| Crystal | Space group | System | Theory | Theoretical Eg [eV] | measured |
|---|---|---|---|---|---|
| BiSb3P4S4 | P1 | - | HSE06+D3 | 1.55 | - |
| LiInO2 | R-3m | - | r2SCAN+rVV10 | 3.03 | LiInO2 (I41/amd): optical gap = 4.0 eV (from a Tauc plot, at an unstated temperature, by diffuse reflectance, on a powder) |
| W3IrYO12 | R-3 | - | HSE06 | 3.75 | - |
| OsHfP | P-62m | - | HSE06 | 0.00 | band gap = 0 eV (Fe2P type, a metal, no gap) |
| BiLiRb2Cl6 | Fm-3m | - | HSE06 | 4.53 | - |
| Ag6Mo10O33 | P-1 | - | r2SCAN+D4 | 1.98 | - |
| BeSO4·4H2O | I-4c2 | - | HSE06 | 7.41 | - |
| Cu2ZnGe0.875Sn0.125S4 | I-42m | configurationally random alloy | HSE06 | 1.57 | - |
| AgRh2F7 | Imma | - | HSE06 | 1.63 | - |
| C10H13CuN3O6 | P-1 | - | HSE06 | 3.59 | - |
| Ta3Nb2O11ClF | P1 | - | r2SCAN+D4 | 0.00 | - |
| Rb2ZnSbH | P21/m | - | r2SCAN+rVV10 | 1.86 | - |
| Sr4N2BrCl | R-3m | - | HSE06 | 2.93 | - |
| C10H9Mo2N3O8 | P-1 | - | HSE06 | 3.51 | - |
| Zn2TeO3F2 | Pnma | - | HSE06 | 5.41 | - |
| PtNi2Ge | P4/mmm | - | HSE06 | 0.00 | - |